{"compound": "NiTaSi₃", "space_group": "No. 10", "method": "r2SCAN", "electronic density of states near the Fermi level (within about 0.2 eV) [states/eV per atom]": 0.420}
{"compound": "ErO₃H₃(11-20) surface", "space_group": "No. 176", "system": "top layer 2 H, then O and O, from the bulk band edges", "method": "r2SCAN", "remark": "4f levels left out", "surface electron affinity χ [eV]": 1.40}
{"compound": "orthorhombic MnYO₃", "space_group": "No. 62", "method": "r2SCAN", "maximum atomic magnetic moment μ_max [Bohr magnetons]": 3.23, "μ_0M_s [T]": 0.00, "magnetic energy difference ΔE = E_other − E_FM (lowest-energy other order) [meV per magnetic atom]": -6, "measured": "ordered moment 3.89 μB (for Mn, the amplitude of a sinusoidal modulation, at 1.7 K, by neutron diffraction, on a polycrystal); MnYO3 (hexagonal, P63cm): saturation moment per atom 0.04 μB (in a saturating field, average per Mn over oxygen-deficient strained film on Al2O3 with coexisting ferromagnetic and antiferromagnetic regions, SQUID magnetometry)"}
{"compound": "Rh₂MgCa₂", "space_group": "No. 127", "method": "r2SCAN", "EFG tensor eigenvalue V_zz for Ca [×10²¹ V/m²]": -3.40, "calcium electric field gradient (EFG) asymmetry parameter": 0.46, "modulus of the calcium nuclear quadrupole coupling e²Qq/h [MHz]": 3.36, "max. NQR freq. (Ca) [MHz]": 0.704, "EFG tensor eigenvalue V_zz for Mg [×10²¹ V/m²]": 2.98, "magnesium electric field gradient (EFG) asymmetry parameter": 0.00}
{"compound": "film of cubic SrS(100) on cubic InP(110), fit 2", "method": "r2SCAN+rVV10 with HSE06 band edges", "valence-band edge of SrS above that of InP [eV]": -0.472, "conduction-band edge of SrS above that of InP [eV]": 1.56}
{"compound": "Ta₂Si", "space_group": "No. 140", "method": "r2SCAN", "formation energy [eV/atom]": -0.61, "measured": "formation enthalpy -126 kJ/mol (298 K)"}
{"compound": "ZrBa₃F₁₀", "space_group": "No. 63", "system": "at 300 K", "method": "r2SCAN", "cubic anharmonic force as a percentage of the harmonic force at classical thermal displacements": 18, "percentage contribution of four-phonon processes to the scattering of heat-carrying phonons": 20, "coherence contribution to lattice thermal conductivity in percent": 46}
{"compound": "Cr3Pd12Cu", "space_group": "P4/mmm", "method": "r2SCAN", "remark": "metallic, and in good metals electrons carry most of the heat", "ratio of bulk modulus to shear modulus": 3.10, "speed of longitudinal sound waves [km s⁻¹]": 4.78, "speed of sound (transverse waves) [km s⁻¹]": 2.27, "average sound velocity [km s⁻¹]": 2.56, "T_D [K]": 311, "amorphous limit of the lattice thermal conductivity [W/m-K]": 0.87}
{"compound": "NiTeO₄", "space_group": "No. 74", "system": "at 600 K", "method": "r2SCAN+U", "intragranular κ_lat along the a axis (grain size 100 nm) [W/m-K]": 3.5, "intragranular κ_lat along the b axis (grain size 100 nm) [W/m-K]": 7.1, "c-axis κ_ph within one 100 nm crystallite [W/m-K]": 3.7}
{"compound": "PdRb₂F₃Cl", "space_group": "No. 38", "method": "mBEEF", "formation energy [eV/atom]": -2.24}
{"compound": "Sc₃MnAg₃S₈", "space_group": "No. 166", "method": "r2SCAN", "E_above_hull [meV/atom]": 54, "cohesive energy per atom [eV/atom]": 4.41, "density [g/cc]": 4.23}
{"compound": "SnSe monolayer/Zr(0001)", "method": "r2SCAN+rVV10", "remark": "the sheet didn't stay whole", "unrelaxed interfacial cleavage energy [J/m^2]": 4.14, "work function Φ of the contact [eV]": 4.36, "E_vac(with sheet) − E_vac(without sheet) [eV]": 0.239}